Measured properties

formula	unit cell volume (experimental) [Å³]
GeCo2O4 (spinel, Fd-3m, Z = 8)	575
NaSm3GeS7 (hexagonal, P63, 24 atoms per cell, single crystal)	496
BiH13C4SI5N (P212121, 100 atoms per cell, 293 K, diffraction)	1760
Rb2PbCl6 (K2PtCl6 type, Fm-3m, Z = 4)	1070
Mg2Ni (hexagonal, P6222, Z = 6)	312
BaHI (PbFCl type, P4/nmm, 6 atoms per cell)	182
CdS (zincblende, F-43m, Z = 4)	199
BaCoS2 (Cmme, Z = 4, diffraction)	374
Ni2Al3 (hexagonal, P-3m1, 5 atoms per cell)	69
CsGdS2 (R-3m, hexagonal axes, Z = 3, 293 K, diffraction)	353
Ag2F (P-3m1, 3 atoms per cell, diffraction)	45
BiOBr (PbFCl type, P4/nmm, Z = 2, 298 K)	125
Fe2O3 (alpha, rhombohedral (corundum type), R-3c, hexagonal axes, Z = 6, 300 K, hexagonal setting, powder XRD)	301
BaCdBi2 (SrZnBi2 type, I4/mmm, Z = 4, single crystal, X-ray diffraction)	536
NiMnSb (C1_b half-Heusler, F-43m, Z = 4)	208
Al2O3 (α, corundum (ruby), R-3c, hexagonal axes, 30 atoms per cell, single crystal, ruby, about 0.05% Cr2O3)	255